DFT results

Crystal, Symmetry, System, experiment, Theory, Remark, Result
P63/mmc Co(10-10) on P-3m1 AgScSe2(10-12), -, -, -, r2SCAN+rVV10 with HSE06 band edges, this method failed a lab check: a barrier's change between two metals on one substrate, electron barrier 0.60 eV; hole barrier 0.75 eV
Nd2MgTiO6, No. 14, at 600 K, -, DFT-r2SCAN, -, lattice thermal conductivity within one 100 nm grain (a) 2.4 W/(m K); lattice thermal conductivity within one 100 nm grain (b) 2.0 W/(m K); lattice thermal conductivity within one 100 nm grain (c) 2.4 W/(m K)
C5H5O2N3, No. 11, -, -, DFT-HSE06, -, computed band gap 5.23 eV
La2Zn5Al, No. 63, -, -, DFT-r2SCAN, -, interband ε2 (0.5 eV) 79; interband ε2 (0.75 eV) 54; interband ε2 (1 eV) 38; interband ε2 (1.25 eV) 32; interband ε2 (1.5 eV) 28; interband ε2 (2 eV) 20
Be2TeSe, No. 122, "substitutional fluorine on the selenium site, in the growth that favours it most", -, r2SCAN with HSE06 band edges, -, formation energy with Fermi level in mid gap 2.21 eV
yttrium fluoride (010) [Pnma]/indium arsenide (110) [F-43m] junction, -, -, -, r2SCAN+rVV10 with HSE06 band edges, -, valence offset (film less substrate) -5.89 eV; conduction offset (film less substrate) 4.13 eV
wurtzite InAs, -, -, "InAs (P63mc): highest zone-centre phonon = 217.2 cm⁻¹ (nanostructure, 78 K, Raman scattering)", DFT-PBEsol, without LO-TO splitting, highest zone-center phonon frequency 213 cm⁻¹
HfZrNi2Cu2In2, P-4m2, -, -, DFT-r2SCAN, -, reflectance (450 nm) 42 %; reflectance (550 nm) 40 %; reflectance (633 nm) 46 %; reflectance (650 nm) 48 %
ZrPd4Sb, No. 65, -, -, DFT-r2SCAN, -, quadrupole coupling size (Sb) 83.0 MHz; highest NQR line (Sb) 23.7 MHz
RuAgZn, No. 129, -, -, DFT-r2SCAN, -, shear modulus 66.6 GPa; Young's modulus 173 GPa; Poisson ratio 0.30; density 10.3 g/cm³; hydrostatic bulk modulus 144 GPa; universal anisotropy index 0.65
Ca3Ag2AuIn3, No. 189, -, -, DFT-r2SCAN, -, computed band gap 0.00 eV
Li2PaIrO6, R-3, -, -, DFT-r2SCAN, -, energy above hull 71 meV/atom; cohesive energy 5.65 eV/atom; density 7.67 g/cm³; formation energy with spin-orbit coupling -2.309 eV/atom
Au2P2Se6, No. 12, -, -, r2SCAN+rVV10, -, wavelength (dip in reflectance) 650 nm; reflectance (dip in reflectance) 26 %
Sr6Y2Ga4O15, C2, -, -, DFT-r2SCAN, -, mean Bader basin volume (Sr) 17.1 Å³; mean Bader basin volume (Y) 12.1 Å³; mean Bader basin volume (Ga) 9.2 Å³; mean Bader basin volume (O) 15.9 Å³
Pt2Sn3, No. 194, -, -, DFT-r2SCAN, -, root mean square Fermi speed 0.94 ×10⁶ m/s; coupling weighted logarithmic mean phonon energy 8.4 meV; coupling weighted root mean square phonon energy 11 meV; lambda times mean square phonon energy 53 meV²; phonon energy below which half of lambda lies 8.2 meV; highest phonon energy 23 meV
ZnTeO4, No. 13, at 12 GPa, -, DFT-HSE06, -, longest distance from Zn to its first shell of neighbours 2.083 Å; change in volume -7.037 %